{"formula": "MgZrO3", "sg": "R3c", "xc": "r2SCAN0", "calculated energy gap [eV]": 7.69}
{"formula": "Zn₄CoO₅", "sg": "P3m1", "xc": "r2SCAN+U and PBEsol+U", "remark": "signs depend on the cell's orientation", "piezo constant e15 [C/m²]": -0.46, "piezo constant e22 [C/m²]": 0.05, "piezo constant e31 [C/m²]": -0.59, "piezo constant e33 [C/m²]": 1.20}
{"formula": "Co4NiAl5", "sg": "P4/mmm", "case": "(110) surface, 4.0 Å film", "xc": "HSE06", "remark": "doubtful: it includes the strain energy of another functional's geometry", "surface energy γ [J/m²]": 2.42}
{"formula": "Sr₂Rh₃Sn", "sg": "R3̄m", "case": "(011̄2) slab", "xc": "r2SCAN", "surface energy γ [J/m²]": 1.09}
{"formula": "C2HgN2S2", "sg": "C2/m", "measured": "highest zone-centre phonon = 2112 cm⁻¹ (Raman spectroscopy)", "xc": "PET-OMAD-S+D3(BJ) (machine-learned potential)", "remark": "without LO-TO splitting", "highest-frequency Γ mode without LO–TO splitting [1/cm]": 2094}
{"formula": "InNbF5", "sg": "Imma", "xc": "r2SCAN", "magnetic moment per atom [μB per atom]": 0.00}
{"formula": "Ca₄Ag₃Zn", "sg": "Pmm2", "xc": "r2SCAN", "Drude plasma energy ħΩ_p [eV]": 4.18, "RMS Fermi velocity [×10⁵ m/s]": 5.70, "bulk resistivity × electron mean free path [×10⁻¹⁶ Ω m²]": 17.6, "smallest principal plasma frequency [eV]": 3.66, "highest plasma frequency ω_p in any direction [eV]": 4.90, "resistivity scaling figure of merit ρλ for the best axis [×10⁻¹⁶ Ω m²]": 13.4}
{"formula": "Ca₃LaPt₄", "sg": "P4/mmm", "xc": "r2SCAN", "intensity reflection coefficient at 450 nm [%]": 48, "intensity reflection coefficient at 550 nm [%]": 61, "intensity reflection coefficient at 633 nm [%]": 65, "intensity reflection coefficient at 650 nm [%]": 65}
{"formula": "BaRh₃As₂", "sg": "C2/m", "xc": "r2SCAN", "principal component of the electric field gradient at the barium site [×10²¹ V/m²]": -9.23, "barium electric field gradient (EFG) asymmetry parameter": 0.18, "absolute value of eQV_zz/h at the barium nucleus [MHz]": 52.7, "highest NQR transition frequency for Ba [MHz]": 26.5}
{"formula": "CuHg₂GaTe₄", "sg": "I4̄2m", "xc": "r2SCAN+rVV10", "average on-site harmonic force constant for copper [N/m]": 63, "average on-site harmonic force constant for mercury [N/m]": 68, "average on-site harmonic force constant for gallium [N/m]": 113, "average on-site harmonic force constant for tellurium [N/m]": 116}
{"formula": "SrSc₂O₄", "sg": "Cmcm", "xc": "r2SCAN", "Sc–O nearest-neighbor distance [Å]": 2.04, "Sr–O nearest-neighbor distance [Å]": 2.43}
{"formula": "LiCaBO3", "sg": "Pbca", "xc": "r2SCAN", "E above hull [meV atom⁻¹]": 0.0, "cohesive energy per atom [eV/atom]": 5.94, "crystallographic density D_x [g cm⁻³]": 2.85}
{"formula": "Ba₂AsPS₆", "sg": "R3", "xc": "rev-vdW-DF2", "hole conductivity effective mass (directional harmonic mean) [m_e]": 0.666}
{"formula": "Tb", "sg": "P6₃/mmc", "xc": "r2SCAN", "C11 [GPa]": 75.1, "C12 [GPa]": 27.1, "C13 [GPa]": 15.8, "C33 [GPa]": 81.4, "C44 [GPa]": 23.2}
{"formula": "PtAuF6", "sg": "P-1", "xc": "r2SCAN shifted to the HSE06 gap", "long-wavelength index of refraction": 1.93, "high-frequency dielectric constant": 3.73, "index of refraction at 589 nm": 2.04, "optical birefringence (λ → ∞)": 0.163, "double refraction for 589 nm light": 0.224, "optical absorption edge at 1 μm⁻¹ (direct transitions only) [eV]": 2.77}
{"formula": "K2USb2Se6", "sg": "C2/m", "xc": "r2SCAN+rVV10 shifted to the HSE06 gap", "long-wavelength index of refraction": 2.65, "high-frequency dielectric constant": 7.03, "index of refraction at 589 nm": 2.90, "optical birefringence (λ → ∞)": 0.411, "double refraction for 589 nm light": 0.587, "optical absorption edge at 1 μm⁻¹ (direct transitions only) [eV]": 2.53}
{"formula": "inverse Heusler Mn₂CoSi", "xc": "r2SCAN", "real part of the dielectric function at 633 nm": 16, "imaginary dielectric function ε_2(633 nm)": 20}
{"formula": "In₄NP₂As", "sg": "Pm", "xc": "PBEsol", "E_f [eV/atom]": -0.06}
{"formula": "Pb3SeSI2", "sg": "P2/m", "case": "2 + 2 superlattice", "xc": "r2SCAN", "mean S–neighbor distance (5 nearest neighbors) [Å]": 2.934, "mean Se–neighbor distance (5 nearest neighbors) [Å]": 3.012}
{"formula": "Rb2SnTe2Se", "sg": "P-1", "xc": "r2SCAN+rVV10", "occupied Te 5s band centre relative to the VBM [eV]": -9.68, "Te 5p PDOS per atom integrated over occupied states": 4.8, "occupied Te 5p band centre relative to the VBM [eV]": -0.86, "Se 4p PDOS per atom integrated over occupied states": 4.7, "occupied Se 4p band centre relative to the VBM [eV]": -2.03}
{"formula": "MgHgZn2Se4", "sg": "I-42m", "xc": "Boltzmann equation in r2SCAN+rVV10", "proportion of κ_L due to wave-like phonon tunnelling at 300 K (Boltzmann equation, r2SCAN) [%]": 4.36, "r2SCAN+rVV10 anisotropy ratio (max/min) of the lattice thermal conductivity at 300 K": 1.29, "smallest principal value of the lattice thermal conductivity tensor at 300 K from r²SCAN with van der Waals interactions [W/(m·K)]": 2.04, "mean fractional phonon linewidth ⟨Γ/ω⟩ at T = 300 K from vdW-corrected r²SCAN [%]": 2.3, "average lattice thermal conductivity at 300 K from the Boltzmann transport equation with r2SCAN [W/(m·K)]": 2.43}
{"formula": "Ba₅Se₄S", "sg": "Immm", "case": "Ba self-interstitial (Baᵢ)", "xc": "r2SCAN+rVV10 with HSE06 band edges", "remark": "further charges may be stable", "N_unpaired (q = +2)": 0.00, "N_unpaired (q = +1)": 1}
{"formula": "La4Bi3", "sg": "I-43d", "case": "(100) surface, ending in half a plane of Bi over 2 La", "xc": "r2SCAN+rVV10", "surface energy γ [J/m²]": 0.97}
{"formula": "Cu2GeS3", "sg": "P31m", "xc": "PET-OMat-S (machine-learned potential)", "atomic volume [Å3/atom]": 19.1}
{"formula": "Y₃Mg₂Ir₂PtZn", "sg": "Amm2", "xc": "r2SCAN", "ρλ along the worst axis [×10⁻¹⁶ Ω m²]": 25.3}
{"formula": "Ra₃PbS₄", "sg": "Pmmm", "xc": "r2SCAN shifted to the HSE06 gap+SOC", "refractive index at 589 nm for light polarized along a": 2.67, "refractive index n_b at 589 nm": 3.03, "index of refraction for c-polarized light (589 nm)": 2.59}
{"formula": "C₁₁H₁₁BF₂O₃S", "sg": "P1̄", "xc": "r2SCAN+rVV10", "C45 [GPa]": -3.6, "C46 [GPa]": 0.5, "C56 [GPa]": -1.1}
{"formula": "Ba₂AgSi₃", "sg": "Fddd", "case": "conduction electrons", "xc": "r2SCAN+SOC", "remark": "The undoped crystal's own electrons and holes change the coefficient by 10 μV/K or more up to 10¹⁹ per cm³ at 300 K, up to 10²⁰ at 600 K and up to 10²⁰ at 900 K, and the second set's often at heavier doping and lower temperature too. Those values hang on the gap, and on giving electrons and holes the same relaxation time. r2SCAN usually makes a gap too narrow", "max. power factor/τ (T = 300 K) [×10¹⁰ W/(m K² s)]": 10, "max. power factor/τ (T = 600 K) [×10¹⁰ W/(m K² s)]": 26, "max. power factor/τ (T = 900 K) [×10¹⁰ W/(m K² s)]": 39}
{"formula": "SrPd₆Bi₄", "sg": "P6̄m2", "xc": "r2SCAN", "electronic DOS at the Fermi energy [per eV per atom]": 0.44}
{"formula": "Ca₅Ga₃", "sg": "I4/mcm", "xc": "r2SCAN", "remark": "the magnetic order is undecided", "largest site-resolved magnetic moment [μB]": 0.08, "saturation magnetisation μ_0M_s [T]": 0.01, "absolute spin polarisation at the Fermi level [%]": 12, "FM stabilisation energy against the most favourable competing order [meV per magnetic atom]": 4}
{"formula": "K₂Cu(SeO₃)₂", "sg": "C2/m", "xc": "r2SCAN shifted to the HSE06 gap", "optical absorption edge at 1 μm⁻¹ (direct transitions only) [eV]": 4.13, "calculated optical absorption onset relative to E_g [eV]": 0.09, "optical absorption edge at 10 μm⁻¹ (direct transitions only) [eV]": 4.14, "α at 589 nm (direct transitions only) [per μm]": 0.00, "ideal PCE at 0.5 μm absorber thickness (direct transitions only) [%]": 0.0}
{"formula": "CaZn₂(O₂)(PO₄)₂", "sg": "Pbcn", "xc": "r2SCAN", "absolute value of eQV_zz/h at the zinc nucleus [MHz]": 9.94, "highest NQR transition frequency for Zn [MHz]": 2.78, "principal component of the electric field gradient at the phosphorus site [×10²¹ V/m²]": -2.06, "phosphorus electric field gradient (EFG) asymmetry parameter": 0.93}